Computed values

ordered Mg0.75Zn0.25Zr3 in P4/mmm, no. 123 by r2SCAN meta-GGA => ρ (I ∥ a) at 300 K 110 μΩ·cm, ρ_c(300 K) 120 μΩ·cm
Y3In in Pm-3m, no. 221 by r2SCAN meta-GGA => free-carrier plasma energy without interband screening 2.73 eV, lowest plasmon frequency 12.58 eV, plasmonic quality factor −ε_1/ε_2 at 633 nm 0.64, solar absorptance at zero transmittance 43 %, T_vis of a 10 nm film 38 %, mean interband ε″ (800–2500 nm) 35
AgCuAl2S4 in I-42m by r2SCAN meta-GGA => Fröhlich coupling constant α for electrons 0.404, electron polaron stabilization energy 21 meV, electron-polaron mass m_pol 0.27 m0, Frohlich coupling strength for holes 0.869, hole polaron binding energy 44 meV, h⁺ polaron eff. mass 1.5 m0
ZnSeO4 in Cmcm, electrons by HSE06 with spin–orbit coupling => 600 K Seebeck coefficient when doped to 1e+18 carriers per cubic centimeter -463 uV/K, 600 K Seebeck coefficient when doped to 1e+19 carriers per cubic centimeter -269 uV/K, 600 K Seebeck coefficient when doped to 1e+20 carriers per cubic centimeter -104 uV/K
h-BN in P63/mmc, Mg on B's site next to N on B's site by HSE06 hybrid DFT (remark: shallow levels aren't counted) => highest charge state in which the defect is stable 2 e
RhPtSb2 in Pmma, no. 51 by OFR2 => volume per atom 19.7 Å^3/atom
(01-13) Ga2HfS4 surface in P3m1, no. 156 by r²SCAN+rVV10 (remark: may be polar) => surface energy 0.77 J m⁻²
Sc3NiPt2 in P-3m1, no. 164 by r2SCAN meta-GGA => single-crystal elastic constant C11 203 GPa, single-crystal elastic constant C12 111 GPa, single-crystal elastic constant C13 103 GPa, single-crystal elastic constant C33 205 GPa, single-crystal elastic constant C44 40.6 GPa, single-crystal elastic constant C14 -9.8 GPa
Ba6P2NF3 in C2/m, no. 12 by r²SCAN+rVV10 => single-crystal elastic constant C44 12.4 GPa, single-crystal elastic constant C55 18.8 GPa, single-crystal elastic constant C66 17.2 GPa, single-crystal elastic constant C15 -8.2 GPa, single-crystal elastic constant C25 -10.5 GPa, single-crystal elastic constant C35 -13.4 GPa
CaNiAgSi2 in I-4m2, no. 119, lattice parameters set to CaNiCuSi2 values by r2SCAN meta-GGA (remark: without LO-TO splitting) => highest-frequency Γ mode without LO–TO splitting 482 cm⁻¹
In3BP2Sb2 in Pmm2 by GGA-PBEsol => volume per atom 25.3 Å^3/atom
KCr2Cl6 in P-31m, no. 162 by r²SCAN+U+rVV10 => E_above_hull 41 meV per atom, volumetric mass density 2.54 g/cm3
Ca5InAl2 in I4/mcm, no. 140 by r2SCAN meta-GGA => volume per atom 31.7 Å^3/atom
(111) SC16 gallium monoarsenide surface by r2SCAN meta-GGA => surface energy 0.65 J m⁻²; vs measured: GaAs (zinc-blende, F-43m): surface energy 0.86 J/m² ((110) face)
PtSnS4 in C2/m, no. 12 by r²SCAN+rVV10 => m_dh* 1.8 m0, effective DOS N_v (T = 300 K) 6.3e+19 cm^-3, E(VB) − E(VB−1) 0.22 eV
inverse spinel dizinc stannate in P4122, no. 91 by r2SCAN meta-GGA => modulus of elasticity in shear 64.8 GPa, Young's modulus 172 GPa, Poisson ratio (ν) 0.33, volumetric mass density 6.42 g/cm3, bulk modulus B 164 GPa, universal anisotropy 0.49; vs measured: Zn2SnO4 (inverse cubic spinel, Fd-3m): bulk modulus 150 GPa (300 K, high-pressure synchrotron powder XRD); Zn2SnO4 (spinel, Fd-3m): density 6.393 g/cm³ (X-ray density)
HfTi2AlN in Cmcm, no. 63 by r2SCAN meta-GGA => volume per atom 14.7 Å^3/atom
Hf2PtAg3 in P4mm, no. 99 by r2SCAN meta-GGA => bare plasma frequency ω_pl 3.19 eV, r.m.s. Fermi speed 5.15 ×10⁵ m/s, ρ·λ 26.2 ×10⁻¹⁶ Ω m², lowest Drude plasma frequency 1.89 eV, highest plasma frequency ω_p in any direction 3.67 eV, ρ_0λ along the best axis 20.1 ×10⁻¹⁶ Ω m²
lead tetroxide (Pb3O4) in Pbam, no. 55 by r2SCAN meta-GGA => E_above_hull 35 meV per atom, E_coh per atom 3.96 eV atom⁻¹, volumetric mass density 9.55 g/cm3, spin-orbit-corrected formation energy per atom -1.019 eV atom⁻¹; vs measured: Pb3O4 (P42/mbc): formation enthalpy -718.6 kJ/mol (298 K, Kubaschewski thermochemical tables); Pb3O4 (minium, P42/mbc): density 9100 kg/m³; Pb3O4 (tetragonal, P42/mbc): cohesive energy 3.3927 eV per atom (0 K)
Ba8IrPd3 in C222, no. 21 by r2SCAN meta-GGA => number of interstitial electrons per formula unit 0.29
FeRhPt2 in Cmmm, no. 65 by r2SCAN meta-GGA => volume magnetization μ_0M 0.95 T, spin polarization of the density of states at the Fermi level -8 %
Sr2Pd3AgIn4 in P-4m2, no. 115 by r2SCAN meta-GGA => Re ε_r at 633 nm wavelength -13, Im(ε) at 633 nm 12
ZnS(100) [F-43m] on top of K3OI(100) [Pm-3m] by r²SCAN+rVV10 => interfacial work of separation 1.73 J m⁻², closest atomic contact across the interface 1.89 Å, interface dipole potential step ΔV 3.16 eV
Cu3FeS4 in P-43m by HSE06 hybrid DFT => calculated spin-resolved band gap (one channel) 2.10 eV
Tl2TiO3 in C2/c, no. 15 by r²SCAN+U => net magnetic moment μ 0.00 μ_B/atom
DyZn12 in I4/mmm, (100) surface, ending in half a plane of Zn over Zn and 4 Zn and, on the other side, ending in half a plane of Zn over DyZn4 by r2SCAN meta-GGA => mean surface excess energy per unit area 1.18 J m⁻², mean tensile surface stress τ (in-plane average) 1.3 N/m
InAt in Cmcm, no. 63 by r²SCAN shifted to the HSE06 gap with spin–orbit coupling => refractive index n (λ → ∞) 3.63, electronic contribution to the dielectric constant 13.2, refractive index at a wavelength of 589 nm 4.50, Δn (long-wavelength limit) 0.255, birefringence Δn at 589 nm 0.341, direct absorption edge (α = 1 μm⁻¹) 0.80 eV
Ti2VO3(PO4) in P1 by r²SCAN+U => single-crystal elastic constant C11 176 GPa, single-crystal elastic constant C12 121 GPa, single-crystal elastic constant C13 90.7 GPa, single-crystal elastic constant C22 224 GPa, single-crystal elastic constant C23 108 GPa, single-crystal elastic constant C33 222 GPa
C15H15NSe2 in P-1, H vacancy, site 2i at 0.05 0.47 0.38 by r²SCAN+rVV10 with HSE06 band edges => (+/0) charge transition level above the VBM 0.45 eV, (+/0) charge transition level below the CBM 3.35 eV, (0/−) charge transition level above the VBM 2.92 eV, (0/−) charge transition level below the CBM 0.88 eV
Co2Ge in P4/nmm by GGA-PBEsol => a-axis lattice constant 3.491 Å, c 5.826 Å
SrIrGa3 in Cmcm, no. 63 by r2SCAN meta-GGA => V_zz at the Sr nucleus 1.92 ×10²¹ V/m², quadrupole asymmetry parameter for strontium 0.70, Sr quadrupolar coupling constant C_Q (absolute value) 14.2 MHz, maximum strontium nuclear quadrupole resonance (NQR) frequency 2.26 MHz
Li2Ti2(PO4)3 in Pbcn, no. 60 by r²SCAN+U => hole eff. mass (a direction) 12 m0, hole eff. mass (c direction) 14 m0, hole effective mass along b 49 m0